Computed values

PbFCl-type CaFCl / DFT-PBEsol / mass per unit volume: 3.144 g/cm3 / average nearest-neighbor distance: 2.531 Å / length of lattice vector a: 3.845 Å / unit-cell edge length c: 6.756 Å / ⟨d_NN⟩ (Ca site, 4-fold coordination): 2.333 Å; vs experiment: a = 3.894, c = 6.818 Å (diffraction)
rock-salt PbSe in Fm-3m, +0.75% biaxial strain in the (001) plane / DFT-r2SCAN / hole effective mass (harmonic mean over directions): 0.135 mₑ / E_strain: 1.273 meV atom⁻¹ / average of the two in-plane principal stresses (tension taken as positive): 0.994 GPa; vs experiment: unstrained PbSe (halite, Fm-3m): hole mass 0.34 m_e
pyroxene LiGe2VO6 / r2SCAN+U / mass per unit volume: 4.49 g/cm3 / ΔE vs. competing phases: -8 meV atom⁻¹
α-PtO2 in P-3m1, +3.6% biaxial strain in the (0001) plane, other dimensions held / GW (G0W0@PBE) / theoretical min. direct gap: 2.806 eV
hexagonal Li2BeTeBr2 in P6_3mc / DFT-r2SCAN / atomic volume: 24 Å³ per atom
cubic ordered Na1.5Li0.5Te in Pn-3m / DFT-PBEsol / refractive index difference n_e − n_o: 0.000
hexagonal chromium gallium carbide in P6_3/mmc / DFT-r2SCAN / net spin moment: 0.0 μB per atom
tetragonal PrRu2P2 in I4/mmm / DFT-r2SCAN / mass per unit volume: 7.81 g/cm3 / ΔE vs. competing phases: -62 meV atom⁻¹ / DOS at the Fermi level: 0.39 per eV per atom
monoclinic SrGdAgS3 in C2/m / r2SCAN+rVV10 / mass per unit volume: 5.27 g/cm3 / ΔE vs. competing phases: 37 meV atom⁻¹ / cohesion energy: 4.93 eV atom⁻¹
SiGe alloy (Ge fraction: 10%, dopant: B, doping level: 10^19.25/cm³, growth temperature: 800 °C) / r2SCAN (remark: in holes, at the solubility limit) / log10 of the doping limit per cubic centimeter: 19.32
orthorhombic Li4CdP2 in Pmm2 / an optimally tuned hybrid (PBE-based) / SR exact-exchange weight from optimal tuning: 25.0 % / position variance ⟨r²⟩ − ⟨r⟩² of the tuning Wannier function: 2.82 Å²
2H-niobium disulphide in P6_3/mmc / r2SCAN, from the optical spectrum / plasma frequency of the Drude term: 3.04 eV